{"formula": "Eu7Er8NbTe16", "sg": "R-3m, rhombohedral", "xc": "r2SCAN+rVV10", "G [GPa]": 32, "Young's modulus (Y) [GPa]": 80}
{"formula": "polar orthorhombic ZrO2(110) on top of Cs2PtCl6(110), fit 2", "xc": "r2SCAN+rVV10", "ideal work of separation (W_sep) [J/m^2]": 0.410, "minimum interfacial distance [angstrom]": 2.67, "potential step due to the interface dipole [eV]": -0.115}
{"formula": "CrB-type ZrAl", "expt.": "formation enthalpy -106 kJ/mol (Knudsen effusion)", "xc": "r²SCAN", "heat of formation [eV per atom]": -0.52}
{"formula": "BaMg2AgSi", "sg": "I4mm", "xc": "r²SCAN", "per-atom electron population of the occupied Ba(5p) states": 6.0, "centre of gravity of the occupied Ba 5p states with respect to the Fermi energy [eV]": -13.68, "per-atom electron population of the occupied Ag(4d) states": 9.9, "centre of gravity of the occupied Ag 4d states with respect to the Fermi energy [eV]": -5.08, "per-atom electron population of the occupied Si(3p) states": 4.2, "centre of gravity of the occupied Si 3p states with respect to the Fermi energy [eV]": -1.82}
{"formula": "InSnSbSe", "sg": "R3m, rhombohedral", "xc": "r2SCAN+rVV10", "minimum indium–selenium bond distance d_min [angstrom]": 2.69, "minimum tin–selenium bond distance d_min [angstrom]": 2.83, "minimum indium–antimony bond distance d_min [angstrom]": 2.90}
{"formula": "Hg2ZnO3", "sg": "Cmc2_1, orthorhombic", "xc": "r2SCAN, harmonic", "r2SCAN wavenumber of the lowest Γ-point optical phonon (negative when imaginary) [cm^-1]": 33, "maximum Γ-point phonon frequency ω_max (r²SCAN, no non-analytic term correction) [cm^-1]": 522, "lowest phonon frequency at cell-doubling wave vectors from r2SCAN (negative values denote imaginary modes) [cm^-1]": -12, "frequency of the leading phonon instability in r²SCAN (negative, 0 if no mode is unstable) [cm^-1]": -12, "upper limit of the r2SCAN phonon spectrum [cm^-1]": 524}
{"formula": "Ti5NiGa4", "sg": "P4/mmm, tetragonal", "xc": "r²SCAN", "volume [Å³/atom]": 15.0}
{"formula": "CoAl3", "sg": "P63/mmc", "xc": "r²SCAN", "average interband contribution to Im(ε) in the 800–2500 nm range": 7.0}
{"formula": "amorphous Ti0.76La0.24O1.88", "xc": "r2SCAN+rVV10", "remark": "a learned potential made the glass", "ρ [g/cc]": 4.590, "Young's modulus (Y) [GPa]": 103.241, "mean cation coordination number": 6.078, "mean bond length ⟨d⟩ [angstrom]": 2.117, "energy of formation ΔE_f [eV per atom]": -3.455}
{"formula": "TaNbZn2", "sg": "P4/mmm, tetragonal", "xc": "HSE12s", "calculated electronic band gap [eV]": 0.00}
{"formula": "MgSnAsP", "sg": "I2_12_12_1, orthorhombic", "case": "V_As", "xc": "HSE", "charge-state transition level (1+/0) referenced to the VBM [eV]": 0.64, "charge-state transition level (1+/0) under the CBM [eV]": 1.07, "charge-state transition level (0/1−) referenced to the VBM [eV]": 0.88, "charge-state transition level (0/1−) under the CBM [eV]": 0.83}
{"formula": "amorphous Hf0.54Ta0.38Si0.08O2.19", "xc": "r2SCAN with HSE06's shift", "remark": "a learned potential made the glass", "calculated Tauc bandgap E_g [eV]": 4.993, "refractive index at 633 nm": 2.044}
{"formula": "MgSi2B12", "sg": "Pnma, orthorhombic", "case": "Al_Si, 4c site (0.08, 0.25, 0.87), most favorable growth conditions for this defect", "xc": "r2SCAN with HSE06 band edges", "energy of defect formation with the Fermi level at the gap centre [eV]": 2.09}
{"formula": "Eu(NO3)3", "sg": "P2_1/c, monoclinic", "xc": "r2SCAN+rVV10", "hole effective mass along [010] [m_0]": 2.1}
{"formula": "BaCd2AgZn", "sg": "I4mm, tetragonal", "xc": "GGA-PBEsol", "D(E) averaged from about 0.2 eV below to about 0.2 eV above E_F [states/eV per atom]": 0.637}
{"formula": "CoNi3Al4", "sg": "P4/mmm, tetragonal", "xc": "r²SCAN", "avg. spin mag. moment per Co (own + induced) [μ_B]": 0.58}
{"formula": "CaNb3O6", "sg": "Immm", "xc": "r²SCAN", "pressure dependence ∂ν_i/∂P of the highest-frequency vibration [cm-1/GPa]": 4.6, "−d ln ω_max/d ln V": 1.26, "minimum phonon Gruneisen parameter with a low-frequency cutoff of 50 cm-1": 0.4, "B [GPa]": 182}
{"formula": "Ga2AlSb3", "sg": "I-4m2, tetragonal", "case": "+1.2% [100] uniaxial strain", "xc": "GGA-PBEsol", "lowest q = 0 optical phonon frequency ν_opt (minus sign if imaginary) [cm^-1]": 49.38, "directionally averaged lattice thermal conductivity κ_L at 300 K [W/(m·K)]": 30.32, "κ_L (⊥ c, 300 K) [W/(m·K)]": 31.66, "κ_l,avg (300 K, no isotope scattering) [W/(m·K)]": 30.95}
{"formula": "Dy2Ni3B6", "sg": "Cmmm, orthorhombic", "xc": "r²SCAN", "ħω_p (intraband, unscreened) [eV]": 3.31, "minimum unscreened plasma energy over polarizations [eV]": 2.77, "lowest plasmon energy [eV]": 18.56, "negative of the ratio of the real to the imaginary part of the permittivity at 633 nm": 0.29, "solar-weighted absorptance of an optically thick sample [%]": 43, "visible transmittance T_vis at a film thickness of 10 nm [%]": 30}
{"formula": "Sn5Se4Te", "sg": "Immm, orthorhombic", "xc": "PET-OMat-S (machine-learned potential)", "remark": "without LO-TO splitting", "highest phonon wavenumber at q = 0 (without LO–TO splitting) [cm^-1]": 141}
{"formula": "P4/nmm BaHCl(001) on Pm-3m SrTiO3(100)", "xc": "r2SCAN+rVV10 with HSE06 band edges", "valence-band edge of the film above that of the substrate [eV]": 0.898, "conduction-band edge of the film above that of the substrate [eV]": 2.00}
{"formula": "cubic CaHfF6", "xc": "HSE", "remark": "doubtful", "heat of formation [eV per atom]": -4.05}
{"formula": "TlMnScBr6", "sg": "P-31c", "xc": "r2SCAN+U+rVV10", "minimum scandium–bromine bond distance d_min [angstrom]": 2.65, "minimum manganese–bromine bond distance d_min [angstrom]": 2.69, "minimum thallium–bromine bond distance d_min [angstrom]": 3.25}
{"formula": "LaFeF6", "sg": "Fm-3m, cubic", "xc": "r²SCAN", "remark": "doubtful", "conduction-band effective mass [m_0]": 5.74}